DFT results

According to r2SCAN, Ga3 Ir4 La2 Sb1 in P-4m2 has a magnitude of the Sb quadrupole coupling constant of 74.2 MHz and a frequency of the uppermost Sb NQR line of 22.2 MHz.
At the r2SCAN+D3(BJ) level, a neutral vacancy on the Mo sublattice (V_Mo) (next to 6 S) in Mo3 S3 Se2 Te1 in P3m1 (simulation box of 36 atoms) shows an average nearest-neighbor outward relaxation at the defect site of 0.039 angstrom and a largest host-atom relaxation distance of 0.088 angstrom.
According to r2SCAN, Bi1 Cr2 Ga1 S6 in P2_1/m (temp. 600 K) has a median mean free path of heat-carrying phonons of 15 nm, a thermal-conductivity-weighted median phonon group velocity of 2.0 km s⁻¹ and a median lifetime of heat-carrying phonons of 6.6 ps.
According to HSE06, Hf on Al's site next to Hf on Al's site in wurtzite AlN in P63mc has a (2-/-) double acceptor level above the valence band of 5.54 eV and a (2-/-) double acceptor level below the conduction band of 0.06 eV.
At the r2SCAN+U level, Ba1 Mo2 O16 P4 in P2_1/c shows an average on-site IFC (Ba) of 77 N/m, an average on-site IFC (Mo) of 649 N/m, an average on-site IFC (P) of 1008 N/m and an average on-site IFC (O) of 362 N/m.
According to PBEsol, ordered Ta0.75Nb0.25FeCoGa in P-43m (P = 2 GPa) has a net spin moment of 0.3 μ_B/atom.
As measured, V2O5 (layered bulk V2O5, Pmmn) has an optical gap of 2.35 eV (optical measurement from earlier literature). At the r2SCAN+rVV10 level, V2O5 in C2/c shows a calculated band gap of 1.9 eV.
According to r2SCAN+rVV10, ZnIn2Se4 in I-4 has an ab-plane hole mass of 0.65 mₑ and a c-axis hole effective mass of 0.78 mₑ.
According to r2SCAN+U shifted to the HSE06 gap, Be2 Cs1 F8 V1 in R-3 has a long-wavelength refractive index of 1.42, a high-frequency dielectric constant ε∞ of 2.01, a RI at 589 nm of 1.43, a Δn(λ → ∞) of 0.001, a double refraction for 589 nm light of 0.001 and a νd of 84.
At the r2SCAN level, C49 hafnium digermanide (biaxial ε∥ = -1.5%, (001) plane) shows a lowest zone-center optical phonon frequency (negative if imaginary) of 71.51 cm⁻¹.
At the Boltzmann equation in r2SCAN level, ordered Ga0.25Al0.75N in Cm shows a proportion of κL due to wave-like phonon tunnelling at room temperature (Boltzmann equation, r2SCAN) of 0.07 %, a highest-to-lowest directional ratio of lattice thermal conductivity κl at room temperature obtained by solving the BTE with r2SCAN force constants of 1.41, a lowest principal lattice thermal conductivity at room temperature from the phonon Boltzmann equation with r2SCAN force constants of 122.75 W/(m·K), a mode-averaged phonon linewidth normalized by frequency at room temperature with the r2SCAN meta-GGA of 0.3 % and a r2SCAN BTE lattice thermal conductivity at room temperature, averaged over x, y and z of 145.45 W/(m·K).
According to r2SCAN, LaPdSb2 in P4/nmm has a plasma frequency along the a axis of 4.4 eV and a ħω_p,c of 1.8 eV.